First-principles data

AlSbO$_4$ (No. 13) was studied in r²SCAN, harmonic, at constant volume, where its harmonic heat capacity C$_V$ at 298 K (r2SCAN) equals 100.8 J/(mol K).
Within PBE, cubic BN is found to have an α$_V$/3 (300 K) of 1.752 ppm/K, a heat-capacity-weighted average of the mode Grüneisen parameters at 300 K of 0.856, an isobaric heat capacity C$_p$ at T = 300 K of 16.516 J/(mol K) and a 298.15 K entropy of 6.734 J/(mol K). Experimentally, it has a linear thermal expansion coefficient of 1.15 10⁻⁶/K (300 K, handbook value) and a heat capacity of 16 J/(mol K) (zincblende). Experimentally, BN (phase not stated) has a standard entropy of 14.8 J/(mol K) (298 K).
Within r²SCAN, harmonic, at constant volume, TmRh3B2 (P6/mmm) is found to have a harmonic heat capacity C$_V$ at 298 K (r2SCAN) of 129.6 J/(mol K).
Within PET-OMAD-S (machine-learned potential), cristobalite-type BPO4 (I-4) is found to have a lowest zone-center optical phonon frequency (negative if imaginary) of 223.1 1/cm, an α$_V$/3 (300 K) of 3.539 ppm/K, an α$_{⊥c}$(300 K) of 5.604 ppm/K, a CTE ∥ c at 300 K of -0.589 ppm/K, a heat-capacity-weighted average of the mode Grüneisen parameters at 300 K of 0.264 and an isobaric heat capacity C$_p$ at T = 300 K of 80.16 J/(mol K). Measurements on it find a linear thermal expansion coefficient of 9 10⁻⁶/K (298 to 1273 K), a linear thermal expansion coefficient of 12.9 10⁻⁶/K (powder, in the basal plane, 298 to 1173 K, high-temperature X-ray diffraction) and a linear thermal expansion coefficient of 2.1 10⁻⁶/K (powder, along c, 298 to 1173 K, high-temperature X-ray diffraction).
Within PBEsol, fcc Ca is found to have an α$_V$/3 (300 K) of 20.24 ppm/K, a heat-capacity-weighted average of the mode Grüneisen parameters at 300 K of 1.064, an isobaric heat capacity C$_p$ at T = 300 K of 25.61 J/(mol K) and a 298.15 K entropy of 42.20 J/(mol K). Measurements on it find a linear thermal expansion coefficient of 22 10⁻⁶/K (α (A1), 273 to 373 K), a Grüneisen parameter of 1.2, a heat capacity of 25.72 J/(mol K) (298.15 K, assessed calorimetry) and a standard entropy of 41.6 J/(mol K) (298.15 K, evaluated compilation).
RhCuAl$_2$ (No. 123) was studied in PBEsol, where its lowest zone-center optical phonon frequency (negative if imaginary) equals 134.7 1/cm, its α$_V$/3 (300 K) equals 12.38 ppm/K, its heat-capacity-weighted average of the mode Grüneisen parameters at 300 K equals 2.126, its isobaric heat capacity C$_p$ at T = 300 K equals 93.44 J/(mol K) and its 298.15 K entropy equals 113.20 J/(mol K).
Within PET-OMAD, anharmonic (SCPH), at 300 K (on a structure that the potential relaxed and DFT didn't), NaAg$_2$SbCl$_6$ (No. 148) (temperature: 300) is found to have a volume at 300 K from SCPH with a machine-learned potential of 26.58 Å^3/atom and a MLP-based SCPH phonon entropy S$_{ph}$ at 300 K of 444 J/(mol K).
Within r²SCAN, quasi-harmonic to first order, at constant pressure, with the electrons' part, if any, Ni2Si3P5 (Imm2) is found to have a heat capacity at constant pressure at 300 K (r2SCAN) of 210 J/(mol K).
Within PET-MAD, quasi-harmonic to first order, at constant pressure (on a structure that the potential relaxed and DFT didn't), MoB$_2$O$_6$ (No. 31) is found to have a C$_p$ at 300 K (MLIP) of 139.5 J/(mol K).
Within harmonic phonons (r²SCAN+U, with PBEsol+U's Born charges), Li$_2$CoO$_3$ (No. 70) is found to have a high-to-low edge ratio of the lowest vibrational band gap in r2SCAN with a Hubbard U correction (1 if no gap exists) of 1, a vibrational zero-point energy at the r2SCAN+U level of 78.6 meV per atom, a vibrational entropy at 298 K (r2SCAN+U) of 78.0 J/(mol K) and a r2SCAN+U harmonic constant-volume heat capacity at 298 K of 106.2 J/(mol K).
AlIrTa2O8 (Imm2) was studied in a learned potential, quasi-harmonic to first order, at constant pressure, on a structure that the potential relaxed and DFT didn't, where its C$_p$ at 300 K (MLIP) equals 215 J/(mol K).
Within PBEsol, quasi-harmonic to first order, at constant pressure, with the electrons' part, if any, DyRhBi (No. 216) is found to have a C$_p$ at 300 K (PBEsol) of 76.8 J/(mol K).
Within harmonic phonons (r²SCAN+U, with PBEsol+U's Born charges), Li3CrO2F2 (R-3m) is found to have a r2SCAN+U harmonic constant-volume heat capacity at 298 K of 153.6 J/(mol K).
Within a learned potential, harmonic, on a structure that the potential relaxed and DFT didn't, LiLa2PO6 (C2) is found to have a MLIP ratio of the top to the bottom of the first phonon gap (1 if gapless) of 1.35, a MLIP zero-point energy E$_{ZPE}$ of 78.4 meV per atom and a S$_{vib}$ (298 K, MLIP) of 180 J/(mol K).
KSmO$_2$ (No. 166) was studied in PBEsol, quasi-harmonic to first order, at constant pressure, where its C$_p$ at 300 K (PBEsol) equals 89.6 J/(mol K).
CoRu$_3$Al$_4$ (No. 229) was studied in PET-OMAD-S (machine-learned potential), where its α$_V$/3 (300 K) equals 8.495 ppm/K, its heat-capacity-weighted average of the mode Grüneisen parameters at 300 K equals 1.778, its isobaric heat capacity C$_p$ at T = 300 K equals 178.40 J/(mol K) and its 298.15 K entropy equals 192.24 J/(mol K).